With r²SCAN, we obtain for Li1 Mn1 P1 (P4/nmm, No. 129) a computed smallest direct gap of 1.18 eV. With r2SCANh, we obtain for Bi3 O7 Sr3 (P21/m, No. 11) a computed smallest direct gap of 1.92 eV, a computed band gap including spin-orbit coupling of 1.79 eV, a volumetric mass density of 6.53 g/cm3 and an E_hull (compound itself excluded from the hull) of 20 meV atom⁻¹. With HSE, we obtain for Cl6 Mg1 Np1 Tl1 (P-31c, No. 163) a computed smallest direct gap of 3.87 eV. Calculations on Er5 O12 Ru2 (C2/m, No. 12) with r²SCAN (remark: 4f levels left out) yield a computed smallest direct gap of 1.29 eV. Experimentally, BiSI (Pnma) has a smallest direct gap of 1.63 eV (room-temperature photoluminescence peak). Calculations on demicheleite-(I) (BiSI) (Pnma, No. 62) with optB88-vdW yield a computed smallest direct gap of 1.69 eV. Calculations on Cl1 O3 Rb1 (R3m, No. 160) with revPBE+D3 yield a computed smallest direct gap of 5.24 eV. Calculations on Cl7 K2 Nb3 O5 (C2/c, No. 15) with HSE yield a computed smallest direct gap of 3.69 eV and a computed band gap including spin-orbit coupling of 3.67 eV. Calculations on As2 Cl1 O10 Y5 (C2/m, No. 12) with HSE yield a computed smallest direct gap of 4.48 eV and a computed band gap including spin-orbit coupling of 4.33 eV.